r2SCAN meta-GGA predicts that orthorhombic Cu<sub>2</sub>ZrP<sub>2</sub> in Cmcm has a bulk modulus of 149 GPa.

TASK predicts that hexagonal CuCaP in P6<sub>3</sub>/mmc has a theoretical band gap E<sub>g</sub> of 0.29 eV. In the lab, CuCaP (hexagonal, planar Cu-P sheets, P63/mmc) shows a band gap of 0.9 eV (film, optical transmission and reflection).

HSE06+SOC gives negative charge carriers (e⁻) in tetragonal LaSF in P4/nmm a Seebeck coefficient (1e+18 cm⁻³ doping, 900 K) of -538 uV/K, a Seebeck coefficient (1e+19 cm⁻³ doping, 900 K) of -341 uV/K and a Seebeck coefficient (1e+20 cm⁻³ doping, 900 K) of -158 uV/K.

r2SCAN meta-GGA gives Sr2AuGe3 in Fmmm a strontium 4d density of states at the Fermi energy per eV per strontium atom of 0.16, a gold 5d density of states at the Fermi energy per eV per gold atom of 0.024, a germanium 4s density of states at the Fermi energy per eV per germanium atom of 0.005 and a germanium 4p density of states at the Fermi energy per eV per germanium atom of 0.12.

HSE06 hybrid DFT gives rhombohedral YCaPTe in R3m a theoretical band gap E<sub>g</sub> of 1.02 eV.

r2SCAN meta-GGA predicts that tetragonal InIr<sub>2</sub>Ta<sub>2</sub> in P4/mbm has a real dielectric function ε<sub>1</sub>(633 nm) of 10 and an absorptive part ε<sub>2</sub> of the complex permittivity for 633 nm light of 27.

rVV10 predicts that trigonal PtHf<sub>3</sub>Se<sub>8</sub> in P-3m1 (under biaxial strain of -1.6% in the (0001) plane) has a softest optical mode frequency at q = 0 (negative if unstable) of 15.66 cm⁻¹.

HSE06 hybrid DFT predicts that rhombohedral NpMg<sub>3</sub>Cs<sub>2</sub>F<sub>12</sub> in R-3m has a theoretical band gap E<sub>g</sub> of 4.18 eV.

r2SCAN+rVV10 predicts that P-4m2 AlInP2(100) [zincblende (110)] on P-4m2 InGaP2(112) [zincblende (110)], fit 3 (remark: not checked against measurements) has a ΔE<sub>v</sub> (AlInP<sub>2</sub> relative to InGaP<sub>2</sub>) of -0.22 eV and a ΔE<sub>c</sub> (AlInP<sub>2</sub> relative to InGaP<sub>2</sub>) of 0.20 eV.

r2SCAN meta-GGA gives tetragonal Mg<sub>4</sub>K<sub>2</sub>Cs<sub>2</sub>SbAs<sub>3</sub> in I4mm (under biaxial strain of +1.5% in the (001) plane) (remark: without LO-TO splitting) a highest optical phonon frequency at Γ of 305 cm⁻¹.

rVV10 predicts that monoclinic C<sub>10</sub>H<sub>6</sub>O<sub>6</sub> in C2/c (at 4.5 gigapascals) (remark: without LO-TO splitting) has a highest optical phonon frequency at Γ of 3272 cm⁻¹.

optB86b-vdW gives LiAlNb2Se4Cl3 in #146 an energy of exfoliation of 12.1 meV/Å².